compound  space group  system  theory  remark  result  experiment
I4/mmm Sr2TiO4(001) on P4/nmm LaOF(100), fit 2  -  -  r2SCAN+rVV10 with HSE06 band edges  -  valence band offset ΔE_v (positive if lower in LaOF) 0.379 eV; conduction band offset ΔE_c (positive if lower in LaOF) -2.48 eV  -
YbRb5O4  Pmmn, No. 59  -  DFT (r2SCAN)  -  net spin moment 0.0 μB/atom  -
MoO8P2  C2/m, No. 12  -  r2SCAN+rVV10  -  principal EFG component V_zz at the Mo site -5.28 ×10²¹ V/m²; η_Q(Mo) 0.65; Mo quadrupolar coupling constant C_Q (absolute value) 2.81 MHz; highest ν_NQR(Mo) 0.787 MHz  -
Ni4PdN  C2/c  -  DFT (r2SCAN)  -  CIELAB lightness L* 80; CIELAB red-green coordinate a* 1; b* 4; CIELAB chroma C* 4  -
Zr3S5Te  P3m1, No. 156  at 6 GPa  optPBE-vdW  -  calculated bandgap energy 0.0 eV  -
Bi5MgLa3  P63/mcm, No. 193  -  r2SCAN+rVV10  -  average Bader charge of La 1.42 e; average Bader charge of Mg 1.56 e; average Bader charge of Bi -1.16 e  -
(H3O)C2O2Cl3·5H2O  P-1  -  r2SCAN+rVV10 shifted to the HSE06 gap  -  RI (long-wavelength limit) 1.56; optical dielectric constant 2.43; n(589 nm) 1.57; static electronic birefringence 0.075; Δn at 589 nm 0.080; V-number 60  -
non-crystalline O60Y40  -  palladium-on-yttrium substitution  hybrid DFT (HSE06)  this method failed its lab check; a learned potential made the glass  standard deviation over sites of the +1/0 transition level above the valence band edge 0.43 eV; standard deviation over sites of the 0/-1 transition level above the valence band edge 0.60 eV; standard deviation over sites of the -1/-2 transition level above the valence band edge 0.24 eV; standard deviation over sites of the -2/-3 transition level above the valence band edge 0.37 eV; standard deviation over sites of the +1/-1 transition level above the valence band edge 0.48 eV; standard deviation over sites of the -1/-3 transition level above the valence band edge 0.29 eV  -
ordered Hg0.75Cd0.25S  I-42m, No. 121  -  G0W0 from r2SCAN  -  calculated G₀W₀ gap 0.63 eV  -
Ca2SiO4  Fddd, No. 70  -  DFT (PBEsol)  -  static k value 9  -
C-type Yb2Si2O7  -  -  DFT (r2SCAN)  -  G 67 GPa; Young's modulus E 175 GPa  shear modulus = 62 GPa, Young's modulus = 168 GPa (β)
VO2  P21/c, No. 14  -  DFT (r2SCAN)  -  calculated bandgap energy 0.1 eV  optical gap = 0.6 eV (monoclinic M1, insulating phase)
Ca2CoTeO6  P21/c  -  r2SCAN+U  -  specific heat at constant volume at 298 K 0.534 kJ/(kg K)  -
chalcopyrite CuAlSe2  I-42d  Cu on Al's site, in the growth that favours it most  r2SCAN with HSE06 band edges  further charges may be stable  energy of formation for net charge -2 with the electron chemical potential at the VBM 2.60 eV  -
AuVZr2  P4/mmm, No. 123  -  DFT (r2SCAN)  -  DOS at the Fermi level 0.77 per eV per atom  -
MgAs2O6  P-31m, No. 162  temperature: 300  Boltzmann equation in r2SCAN  -  average κ_L at 300 K (BTE, r2SCAN) 19.65 W m-1 K-1; smallest principal value of the lattice thermal conductivity tensor at 300 K calculated with the r²SCAN functional 9.40 W m-1 K-1; ratio of largest to smallest principal lattice thermal conductivity at 300 K from the phonon Boltzmann equation at the r²SCAN level 2.64; mean phonon Γ/ω at 300 K (r2SCAN BTE) 0.90 %; off-diagonal share of the lattice thermal conductivity at 300 K from r2SCAN Boltzmann transport 1.45 %  -